Computed values

La₂Zr₂O₇ pyrochlore by r2SCAN → gap slope with pressure -2.8 meV/GPa, calculated gap slope with log volume 0.48 eV, calculated least direct gap slope with log volume 0.48 eV, hydrostatic bulk modulus 170 GPa [observed: bulk modulus 168 GPa (powder, synchrotron XRD in a diamond anvil cell)]
CaB₂TeO₆ (R3̄, rhombohedral) by r2SCAN → gap slope with pressure 10.7 meV/GPa, calculated gap slope with log volume -1.19 eV, calculated least direct gap slope with log volume -1.15 eV, hydrostatic bulk modulus 112 GPa
RbCdGeAs₂ (P1̄, triclinic) by r2SCAN+rVV10 → gap slope with pressure 41.9 meV/GPa, calculated gap slope with log volume -1.13 eV, calculated least direct gap slope with log volume -0.98 eV, hydrostatic bulk modulus 27.0 GPa
AgPSe₃ (C2/m, monoclinic) by r2SCAN+rVV10 → gap slope with pressure 9.6 meV/GPa, calculated gap slope with log volume -0.30 eV, calculated least direct gap slope with log volume 0.25 eV, hydrostatic bulk modulus 30.7 GPa
GdMoO₅ (P2₁/c, monoclinic) by r2SCAN → gap slope with pressure 27.1 meV/GPa, calculated gap slope with log volume -1.82 eV, calculated least direct gap slope with log volume -3.00 eV, log moment slope with log volume 0.01, hydrostatic bulk modulus 67.1 GPa
Sn2Se3 (Pnma) by r2SCAN+rVV10 → gap slope with pressure -131 meV/GPa, calculated gap slope with log volume 3.31 eV, calculated least direct gap slope with log volume 2.95 eV, hydrostatic bulk modulus 25.2 GPa
MgZrRhIn (F-43m) by r2SCAN → gap slope with pressure 13.1 meV/GPa, calculated gap slope with log volume -1.63 eV, calculated least direct gap slope with log volume -1.46 eV, hydrostatic bulk modulus 124 GPa
ordered Li₂Se₀.₅S₀.₅ (P4/mmm, tetragonal) by r2SCAN → gap slope with pressure -24.2 meV/GPa, calculated gap slope with log volume 0.93 eV, calculated least direct gap slope with log volume 0.58 eV, hydrostatic bulk modulus 38.6 GPa
AgZn2AlS4 (I-42m) by r2SCAN → gap slope with pressure 55.5 meV/GPa, calculated gap slope with log volume -4.19 eV, calculated least direct gap slope with log volume -4.19 eV, hydrostatic bulk modulus 75.5 GPa
InAlSe₃ (P6₁, hexagonal) by r2SCAN+rVV10 → gap slope with pressure -16.3 meV/GPa, calculated gap slope with log volume 0.54 eV, calculated least direct gap slope with log volume -1.53 eV, hydrostatic bulk modulus 33.2 GPa
YHfIrO6 (P-31c) by r2SCAN → gap slope with pressure -5.8 meV/GPa, calculated gap slope with log volume 0.91 eV, calculated least direct gap slope with log volume 0.93 eV, log moment slope with log volume 0.25, hydrostatic bulk modulus 155 GPa
CaHf2TeO8 (Cmmm) by r2SCAN → gap slope with pressure 46.0 meV/GPa, calculated gap slope with log volume -8.60 eV, calculated least direct gap slope with log volume -8.50 eV, hydrostatic bulk modulus 187 GPa
Zn₂ScAsO₆ (C2/c, monoclinic) by r2SCAN → gap slope with pressure 38.0 meV/GPa, calculated gap slope with log volume -6.08 eV, calculated least direct gap slope with log volume -6.19 eV, hydrostatic bulk modulus 160 GPa
Tl₃(CO₃)F (P6₃/m, hexagonal) by r2SCAN → gap slope with pressure 5.6 meV/GPa, calculated gap slope with log volume -0.14 eV, calculated least direct gap slope with log volume -2.01 eV, hydrostatic bulk modulus 24.9 GPa
Sb₂S₃ (P2₁/m, monoclinic) by r2SCAN+rVV10 → gap slope with pressure -80.3 meV/GPa, calculated gap slope with log volume 2.03 eV, calculated least direct gap slope with log volume 0.52 eV, hydrostatic bulk modulus 25.3 GPa [observed: Sb2S3 (Pnma): pressure slope of the gap -70 meV/GPa, bulk modulus 27.2 GPa (300 K, synchrotron powder XRD)]
Cs₂PtC₂ (P3̄m1, trigonal) by r2SCAN → gap slope with pressure 4.3 meV/GPa, calculated gap slope with log volume -0.12 eV, calculated least direct gap slope with log volume -0.50 eV, hydrostatic bulk modulus 26.9 GPa